Calculated properties

gadolinium orthogallate (GdGaO3) (C2/m); r2SCAN meta-GGA; average volume per atom 12.8 Å³ per atom
Ag8 Mo1 (I4/mmm); HSE06 hybrid DFT; average volume per atom 18.0 Å³ per atom
F3 O2 Os1 (Pc); r2SCAN+rVV10; average volume per atom 12.8 Å³ per atom [experimental value: volume 13.50 Å³/atom (133 K, diffraction)]
Ba1 La1 Ni2 P2 (P-3m1); r2SCAN meta-GGA; average volume per atom 20.6 Å³ per atom
Mg2Cd2SeTe3 (Amm2); DFT-LDA; average volume per atom 30.8 Å³ per atom
C20H10F4I2N4 (P-1); r2SCAN+rVV10; average volume per atom 11.7 Å³ per atom
K3 Np1 O8 Ti2 (P-3m1); r2SCAN+U; average volume per atom 16.6 Å³ per atom
Bi3 La1 Ni4 O12 (P1); r2SCANh; average volume per atom 11.7 Å³ per atom
La3 Mg3 Pd1 Pt2 (P-62m); r2SCAN meta-GGA; average volume per atom 23.7 Å³ per atom
Pd1 Se3 Si1 (C2/m); r2SCAN+rVV10; average volume per atom 23.9 Å³ per atom
Co3 Ga2 Sb2 (Immm); r2SCAN meta-GGA; average volume per atom 15.3 Å³ per atom
KNpTiO5 (C2/c); r2SCAN meta-GGA; average volume per atom 16.3 Å³ per atom